Compound  Symmetry  System  Functional  Result  experiment
CsAc₂CuSeS₃  R3m, #160  -  r²SCAN  volumetric mass density 5.58 g/cm3; E_compound − E_competing phases 96 meV per atom; atomisation energy per atom 4.70 eV per atom  -
C15 ZrMo2  Fd-3m  +2.4% biaxial strain in the (001) plane  PET-OMat-S (machine-learned potential)  cell volume per atom 19 Å^3/atom  unstrained ZrMo2 (Fd-3m): volume 18.36 Å³/atom (diffraction)
PtPb  P6₃/mmc, #194  +1% biaxial strain in the (10-10) plane  GGA-PBEsol  N(E) within ~0.2 eV of E_F 0.497 states/eV per atom; ⟨v_F⟩ 7.777 10⁵ m/s; energy relative to the unstrained structure 1.934 meV per atom; average in-plane normal stress (+ tensile, − compressive) 1.460 GPa  -
Cs₃V₂O₃(O₂)F₅  P1̄, #2  -  r²SCAN  cell volume per atom 20 Å^3/atom  -
RbCl₃  P2₁2₁2₁, #19  -  r2SCAN+rVV10  E_form -1.3 eV per atom  -
ZrNbCSi  R3m  -  GGA-PBE  cell volume per atom 15 Å^3/atom  -
HfZrCO  P4/mmm  -  GGA-PBEsol  elastic stiffness coefficient c13 88.45 GPa; elastic stiffness coefficient c33 576.7 GPa; elastic stiffness coefficient c44 99.54 GPa; unscreened plasma energy averaged over polarisation directions 6.910 eV; bare in-plane plasma frequency ω_p,ab 6.826 eV; ħω_p,c 7.077 eV  -
MnScTiO₄  C2/c, #15  double counting: following, kelvin: 600  PBEsol+DMFT at 600 K, paramagnetic  DMFT band gap in the paramagnetic phase 0.6 eV; largest dynamically screened local magnetic moment along a single axis in the paramagnetic phase (DMFT) 4.8 Bohr magnetons; largest equal-time local moment along one axis in DMFT 4.85 Bohr magnetons  -
K2NiF4-type Sr₂CrO₄  -  -  r2SCAN+U  volumetric mass density 5.29 g/cm3  -
LiBiO3  R3c  -  r²SCAN  volumetric mass density 7.58 g/cm3; E_compound − E_competing phases 9 meV per atom; atomisation energy per atom 3.81 eV per atom  -
GeP₂ (germanium diphosphide)  Pbam, #55  gap: G0W0, wavelength: 589, thickness: 500  an independent-particle absorption spectrum (r2SCAN, shifted to G0W0's gap)  calculated energy of the absorption threshold above the fundamental gap 0.30 eV; n(589 nm) 3.26; birefringence at a wavelength of 589 nm 0.174  -
Ca2In3As3  P4mm  -  SevenNet-l3i5 (machine-learned potential)  wavenumber of the lowest-lying optical phonon at the Brillouin zone centre (negative if imaginary) 23.61 cm^-1  -
NaAg3Sc4S8  P-3m1  -  r2SCAN+rVV10  calculated VBM–CBM gap 1.3 eV  -
YCoC  P4₂/mmc, #131  -  r2SCAN+rVV10  volumetric mass density 5.84 g/cm3; density of states at the Fermi level 0.50 per eV per atom  -
WCu2Pt  P4/mmm  -  PET-OMat-S (machine-learned potential)  bulk modulus 198 GPa  -
ScI₃ (scandium iodide)  R3̄, #148  -  r2SCAN+rVV10  calculated minimum direct band gap 2.55 eV  -
D022 niobium trialuminide  -  -2% uniaxial strain along [110]  GGA-PBEsol  strain averaged over the two transverse directions 0.246 %  -
Pt2ZrSe6  P-3m1  temperature: 300  Boltzmann equation in PET-MAD, on a structure that the potential relaxed and DFT didn't  average lattice thermal conductivity at 300 K from the Boltzmann transport equation with a machine-learned potential 23.06 W/m-K; isotopically pure mean κ_L at 300 K (MLIP, BTE) 24.10 W/m-K; mean ratio of phonon linewidth to phonon frequency at 300 K from the Boltzmann equation with MLIP force constants 0.9 %; coherence (tunnelling) conductivity normalised to total κ_L at 300 K (BTE, MLIP force constants) 0.0 %; four-phonon scattering fraction for heat-carrying phonons at 300 K (BTE, MLIP) 6 %; phonon mean free path at which the normalized cumulative κ_L reaches 0.5 (BTE with an MLFF, T = 300 K) 99.4 nm  -
Ca2ThF8  I4/mmm  -  PBE0  calculated minimum direct band gap 9.97 eV; volumetric mass density 4.48 g/cm3  -
HfTiC  R3m, #160  -  WC  N(E) within ~0.2 eV of E_F 0.603 states/eV per atom; ⟨v_F⟩ 3.160 10⁵ m/s  -
Cd₃IBr₅  Pmn2₁, #31  -  HSE06 with spin-orbit coupling  energy gap E_g from the HSE06 hybrid functional with spin–orbit interaction 2.57 eV; VB-edge spin splitting Δ_v from HSE06 105 meV; VBM Rashba splitting coefficient calculated with HSE06 1.14 eV Å; proportion of spin along one axis at the top of the valence band (HSE06 functional) 100 %; overall proportion of VBM spin polarization along one axis from HSE06 100 %; conduction-band-edge spin splitting calculated with HSE06 0.000 meV  -
HgNiS₂  P2₁/c, #14  -  HSE06, on the structure from r2SCAN+rVV10  optical dielectric constant ε_∞ calculated with HSE06 9.46  -
Y3AsS2  Immm  -  r²SCAN  spectral width of the transparent region above the lowest plasmon frequency 0.11 eV; width of the spectral range with hyperbolic behavior 0.00 eV; chroma C* 48; CIE 1976 lightness (L*) 45; red–green coordinate a* 48; b* color value (+ yellow, − blue) -1  -
Cs₂TlScCl₆  Fm3̄m, #225  -  r²SCAN  volumetric mass density 3.57 g/cm3; E_compound − E_competing phases 9 meV per atom; atomisation energy per atom 3.71 eV per atom  -